Simulation summary

Ca2CuAl4Ge2 in I4/mmm; r2SCAN; field gradient Vzz (Ca) 0.81 ×10²¹ V/m²; field gradient's asymmetry (Ca) 0.00; quadrupole coupling size (Ca) 0.801 MHz; highest NQR line (Ca) 0.172 MHz; field gradient Vzz (Cu) 1.38 ×10²¹ V/m²; field gradient's asymmetry (Cu) 0.00
Sn3Pt on amorphous ZrO2; r2SCAN with HSE06 band edges (remark: a learned potential made the glass; doubtful); hole barrier 3.65 eV
C13H14BrNO3 in C2; r2SCAN+rVV10; quadrupole coupling size (Br) 528 MHz; highest NQR line (Br) 264 MHz
columbite-type magnesium metavanadate, Cl atom occupying an O lattice site (Cl_O), Wyckoff position 8d at (0.1, 0.4, 0.05); r2SCAN with HSE06 band edges (remark: further charges may be stable); zero phonon line (hole capture at charge 0) 2.63 eV; relaxation energy (hole capture at charge 0) 0.74 eV; mean phonon energy (hole capture at charge 0) 80 meV; lower bound on the Huang Rhys factor (hole capture at charge 0) 9.3; classical barrier to nonradiative capture (hole capture at charge 0) 1.20 eV; emission peak if radiative (hole capture at charge 0) 1.89 eV
R-3c GaF3(01-12) on R-3c Ga2O3(01-12); r2SCAN+rVV10; work of separation 1.40 J/m²; shortest distance across 1.83 Å; interface dipole 2.95 eV
MgO in Fm-3m, Ti on Mg's site; r2SCAN with HSE06 band edges; zero phonon line (hole capture at charge +1) 3.40 eV; relaxation energy (hole capture at charge +1) 1.22 eV; mean phonon energy (hole capture at charge +1) 75 meV; lower bound on the Huang Rhys factor (hole capture at charge +1) 16.2; emission peak if radiative (hole capture at charge +1) 2.18 eV
ScZrFeIr in F-43m; r2SCAN; plasma frequency 3.89 eV; rms Fermi velocity 5.26 ×10⁵ m/s; resistivity times mean free path 17.8 ×10⁻¹⁶ Ω m²
Pa-3 PtAs2 (110)/I-42d CuInS2 (101); r2SCAN+rVV10; work of separation 0.932 J/m²; shortest distance across 2.38 Å; interface dipole -0.412 eV
P6_3/mcm Zr5Si3 (10-10) contact on P-4m2 HgCdTe2 (100) [zincblende (110)]; r2SCAN+rVV10 with HSE06 band edges (remark: this method failed a lab check: a barrier's change between two metals on one substrate); electron barrier -0.38 eV; hole barrier 0.81 eV
VxSc1−xB2 (x = 0.25) in P6/mmm, random mixed crystal; r2SCAN; volume 9.4 Å³ per atom
orthorhombic potassium niobate, (010) slab; r2SCAN+rVV10; surface energy 1.20 J/m²
Zn4As2Se in P4_2/nmc; r2SCAN+rVV10; formation energy -0.36 eV per atom
MgCoGe2O6 in P-1; r2SCAN+U; computed least direct gap 2.57 eV
Ti3NbFe4 in P4/mmm; r2SCAN+SOC; magnetic anisotropy constant -0.21 MJ/m³; magnetic anisotropy energy -0.036 meV per magnetic atom; spin magnetisation 0.27 T
Zn2WMoN4 in P-6m2; r2SCAN; hole mass (harmonic mean over directions) 0.726 m_e
HfTi3Bi in C2/m; r2SCAN; electrons per atom (filled shells, Bi 6p) 3.8; band centre from the Fermi level (filled shells, Bi 6p) -3.37 eV
Ag2BeGeSe4 in I-4; r2SCAN; shear modulus 18 GPa; Young's modulus 50 GPa
SrCr(AsO4)2 in C2/m; r2SCAN+U and HSE06; strongest infrared line 734 cm-1; strongest infrared line's intensity 2777 km/mol; total infrared intensity 11400 km/mol; highest polar longitudinal frequency 934 cm-1
Cs2CaF4 in I4/mmm; r2SCAN; bulk over shear modulus 2.29; longitudinal sound speed 3.76 km/s; transverse sound speed 1.98 km/s; mean sound speed 2.21 km/s; Debye temperature 237 K; minimum lattice thermal conductivity 0.56 W/(m K)
Np(PO4)F in P2_1/c; r2SCAN; hole mass (at 2° from a) 21 m_e; hole mass (at 2° from the normal to the ab plane) 27 m_e; hole mass (along b) 48 m_e
CuInxGa1−xSe2 (x = 0.375) in I-42d, random mixed crystal; r2SCAN; volume 22.8 Å³ per atom
C12H12Cl2CuN2O10 in P-1; r2SCAN+rVV10; mean Bader charge (N) -1.33 e; mean Bader charge (H) 0.30 e; mean Bader charge (Cu) 1.22 e; mean Bader charge (C) 0.17 e; mean Bader charge (O) -1.08 e; mean Bader charge (Cl) 3.30 e
orthorhombic GeS2 in Fdd2; MS2 (remark: it relaxed far from the starting structure); formation energy -0.42 eV per atom; vs observed: GeS2 (P21/c): formation enthalpy = -125 kJ/mol, or -0.431 eV per atom (at 298 K, by fluorine bomb calorimetry)
K4TlF5 in I4/m; r2SCAN shifted to the HSE06 gap+SOC; refractive index at 589 nm (across c) 1.58; refractive index at 589 nm (along c) 1.60